First-principles data

r²SCAN+rVV10 with HSE06 band edges predicts that a cubic ZrN(100) contact to cubic La2O3(110) (remark: this method failed a lab check: a barrier's change between two metals on one substrate) has an electron injection barrier of 0.43 eV and a hole injection barrier of 4.48 eV.
vdW-DF2 predicts that rock-salt BaO in Fm-3m has a unit-cell parameter a of 5.668 Å. When it is measured, a = 5.52 Å (sodium chloride structure, 298 K).
HSE06 gives Hg on Cs's site in CsLiHgS2 in Cmme a (+/-) transition level above the valence band of 1.24 eV and a (+/-) transition level below the conduction band of 2.25 eV.
r²SCAN+rVV10 gives F-43m ZnTe(110) on I-42d CuAlTe2(110) a barrier height for holes going from ZnTe to CuAlTe2 of -0.39 eV.
HSE06 predicts that ordered PdSi2.5Ge0.5P2 in P1, triclinic (-3% axial strain in the [010] direction) has a unit-cell parameter a of 4.902 Å, a lattice parameter b of 5.377 Å, a lattice constant c of 8.154 Å, a D_calc of 4.475 g cm⁻³, a ⟨d_NN⟩ of 2.280 Å and a shortest bond length from Si to its first coordination sphere of 2.220 Å.
PBEsol gives WMn2B4 in Immm, orthorhombic (under biaxial strain of +4.5% in the (010) plane) a D(E) averaged from about 0.2 eV below to about 0.2 eV above E_F of 0.373 states/eV per atom, a spin polarisation near the Fermi level of -22.02 %, a highest spin moment of any atom of 1.785 μ_B, an E_strained − E_unstrained of 61.47 meV/atom and a mean in-plane normal stress in the tension-positive convention of 24.68 GPa.
r2SCAN predicts that Pd13B2 in P-1, triclinic has an elastic constant C11 of 235 GPa, an elastic constant C12 of 140 GPa, an elastic constant C13 of 144 GPa, an elastic constant C22 of 235 GPa, an elastic constant C23 of 147 GPa and an elastic constant C33 of 230 GPa.
r²SCAN+U gives Ba2SnVO6 in I4/mmm, tetragonal an energy above the convex hull of 86 meV/atom, a D_calc of 6.77 g cm⁻³ and a formation energy with SOC of -2.697 eV per atom.
r2SCAN predicts that NpCm2N4 in Pbam, orthorhombic has a total magnetization of 15 μB per formula unit and a saturation magnetic polarisation J_s of 1.69 T.
r²SCAN+rVV10 predicts that ordered Rb0.5Na0.5PuCl4 in P2/m, monoclinic has a magnetic moment of 0.00 μB/atom.
r²SCAN+U+rVV10 gives LiTlCuBr4 in P-1 a mean energy of the filled bromine 4p states measured from the valence band edge of -1.68 eV.
r2SCAN gives Ta2Ni3Pd4 in C2/m, monoclinic a volume-normalised absorption cross-section of a small spherical particle in water over 400–700 nm of 9.0 μm²/μm³ and a volume-normalised absorption cross-section of a small spherical particle in water over 700–1350 nm of 3.9 μm²/μm³.
r2SCAN predicts that AgZn6Ga12 in R-3, rhombohedral has an electron occupation of the 4d subshell per silver atom of 9.7, an occupied Ag 4d band centre relative to E_F of -5.54 eV, an electron occupation of the 3d subshell per zinc atom of 9.9, an occupied Zn 3d band centre relative to E_F of -7.82 eV, an electron occupation of the 4s subshell per gallium atom of 1.3 and an occupied Ga 4s band centre relative to E_F of -6.16 eV.
r²SCAN+rVV10 gives a small electron polaron in Ba3As14 in P21/c, monoclinic (remark: no self-trapped carrier was found) an E_trap of 0.00 eV.
r2SCAN predicts that ZrTi2Si in Cmcm, orthorhombic has a reflectance at a wavelength of 450 nm of 49 %, a reflectance at a wavelength of 550 nm of 50 %, a reflectance at a wavelength of 633 nm of 53 % and a reflectance at a wavelength of 650 nm of 54 %.
r2SCAN gives RbNaO in P4/nmm, tetragonal an effective mass of holes in the a–b plane of 3.5 m_e and a c-axis hole mass m_h,c of 6.2 m_e.
r2SCAN gives CaYZn2 in P4/mmm, tetragonal a Drude plasma frequency of 4.02 eV, an RMS Fermi velocity of 5.42 ×10⁵ m/s, a resistivity–mean free path product (ρλ) of 17.6 ×10⁻¹⁶ Ω m², a smallest intraband plasma frequency of 3.33 eV, a maximum plasma frequency of 5.11 eV and a ρ_0λ along the best axis of 11.8 ×10⁻¹⁶ Ω m².
r2SCAN gives Pd6Au3Ga in P21/m, monoclinic a mean Pd Bader volume of 15.3 Å3, a mean Au Bader volume of 17.6 Å3 and a mean Ga Bader volume of 11.1 Å3.
HSE06 predicts that zirconium monosulfide in I41md, tetragonal has a lowest optical-branch frequency at the BZ center (negative for an imaginary mode) of 168.0 cm⁻¹.
r2SCAN predicts that La6YMg5 in Cmmm has a bulk modulus B of 33 GPa.
HSE06 gives interstitial N in amorphous MgAl2O4 (mean over sites) (remark: this method missed its lab check; a learned potential made the glass; often inside a band) an E_t − E_V, vertical transition 0 → -1 of 5.13 eV, an unrelaxed charge transition level, energy below E_CBM, 0 → -1 in the 0 geometry of 0.04 eV, an E_t − E_V, vertical transition -2 → -3 of 5.43 eV and an unrelaxed charge transition level, energy below E_CBM, -2 → -3 in the -2 geometry of -0.25 eV.
r²SCAN+D3(BJ) predicts that C4H2N2O4 in P21/c, monoclinic has a unit-cell parameter a of 4.999 Å, a lattice parameter b of 8.576 Å, a lattice constant c of 6.427 Å, a D_calc of 2.052 g cm⁻³, a ⟨d_NN⟩ of 1.150 Å and a β angle of the conventional unit cell of 123.4 degrees. When C4H2N2O4 (P21/c) is measured, a = 5.163 Å (single crystal, 293 K, single-crystal X-ray diffraction, on the paper's own axes).
HSE06 gives the sulfur 2p3/2 core state in Cu2AlBS4 in I-4, tetragonal a core-level binding energy referenced to the VBM of 161.55 eV.
r2SCAN gives SrSi2 in P4332 an absorptance averaged over the solar spectrum in the opaque limit of 52 %, a visible light transmittance of a 10 nm film of 18 % and an absorptive part ε_2 of the interband dielectric function averaged from 800 to 2500 nm of 4.6.
r2SCAN predicts that a crystalline W3ZrN4 electrode on amorphous Al2O3, with 7 O/nm² at the interface (remark: a learned potential made the glass; this method failed its lab check) has an eWF of 5.594 eV.
r2SCAN predicts that FePS in Pmn21, orthorhombic has an elastic shear modulus of 131 GPa, a modulus of elasticity of 303 GPa, a Poisson ratio of 0.16, a D_calc of 4.89 g cm⁻³, a bulk modulus of elasticity of 143 GPa and a universal anisotropy index A^U of 0.60. As measured, FePS (arsenopyrite type, P21/c) has a density of 4.84 g/cm³ (298 K, X-ray density).
r²SCAN+rVV10 gives (Hf0.53Zr0.34Ti0.13)O2 glass (remark: a learned potential made the glass) a material density of 7.39 g cm⁻³.
r²SCAN+rVV10 predicts that cubic Gd2O3(110) deposited on rhombohedral LiTaO3(11-20) has a work of separation of 2.10 J/m^2 and a minimum interfacial distance of 1.91 Å.
r²SCAN+rVV10 predicts that Cs2Bi2USe6 in C2/m, monoclinic has an energy above the convex hull of 0.0 meV/atom, a cohesive energy E_c of 3.73 eV per atom, a D_calc of 5.90 g cm⁻³ and a formation energy with SOC of -1.048 eV per atom.
r2SCAN gives NaInGe2O6 pyroxene (300 K) a κ_L ∥ a (within one 100 nm grain) of 2.1 W m⁻¹ K⁻¹, a lattice thermal conductivity κ_L of an individual 100 nm crystallite along the b axis of 2.1 W m⁻¹ K⁻¹ and a c-axis lattice thermal conductivity of a single 100 nm grain of 3.8 W m⁻¹ K⁻¹.
r2SCAN predicts that La3CoIn in Pm-3m has a principal EFG component V_zz at the La site of 19.1 ×10²¹ V/m², a La quadrupolar asymmetry parameter η_Q of 0.00, an absolute value of eQV_zz/h at the lanthanum nucleus of 95.3 MHz, a highest nuclear quadrupole resonance frequency of lanthanum of 20.4 MHz, a principal EFG component V_zz at the Co site of 0.00 ×10²¹ V/m² and a principal EFG component V_zz at the In site of 0.00 ×10²¹ V/m².
r²SCAN+U and HSE06 gives Zn2Ni11O13 in Immm, orthorhombic a highest LO frequency of the IR-active modes of 589 cm⁻¹.